Computed values

crystal & space group & case & method & result & experimental value \\
\hline
La2Au & C2/m & - & DFT (r2SCAN) & resistivity–mean free path product along the worst axis 25.2 ×10⁻¹⁶ Ω m² & - \\
PbCd2MnO6 & P2_1/c & - & r2SCAN+U & Mn local moment 2.69 Bohr magnetons & - \\
tungsten diselenide (WSe2) & P-6m2 & at 8 gigapascals & DFT (r2SCAN) & harmonic mean of the directional hole effective masses 1.028 m0 & WSe2 (monolayer, P63/mmc): hole mass = 0.45 m_e (monolayer, temperature dependence of Shubnikov-de Haas oscillation amplitude) \\
Zr6AlGe & Fm-3m & - & DFT (r2SCAN) & total magnetic moment per atom 0.0 Bohr magnetons per atom & - \\
Sc2ZrTaN5 & Cm & - & DFT (r2SCAN) & total magnetic moment per atom 0.0 Bohr magnetons per atom & - \\
Mg4NiCu2 & R-3m & - & DFT (r2SCAN) & spectral width of the indefinite-permittivity range 0.00 eV; average interband ε₂ between 800 and 2500 nm 38 & - \\
Mg2Tl & P-62m & - & DFT (r2SCAN) & spectral width of the indefinite-permittivity range 0.00 eV; average interband ε₂ between 800 and 2500 nm 47 & - \\
TiTaWRh & F-43m & - & DFT (r2SCAN) & reflectivity (450 nm) 63 %; reflectivity (550 nm) 69 %; reflectivity (633 nm) 60 %; reflectivity (650 nm) 58 % & - \\
ZnTcF6 & R-3 & - & DFT (r2SCAN) & average electron effective mass 6.60 m0 & - \\
W3MnB4 & Pmm2 & (100) surface, ending in W2B2 over WMnB2 and, on the other side, ending in WMnB2 over W2B2 & DFT (r2SCAN) & surface energy γ̄ (mean of top and bottom surfaces) 3.51 J/m^2; mean tensile surface stress averaged over in-plane directions 2.8 N/m & - \\
Y3SbP2 & P-3m1 & - & DFT (r2SCAN) & average interband ε₂ between 800 and 2500 nm 7.9 & - \\
Nb2Mn5AlB2 & P4/mbm & - & r2SCAN+SOC & m_orb(Nb) for M ∥ c -0.018 Bohr magnetons; mL(Nb) with spins along the a direction -0.019 Bohr magnetons & - \\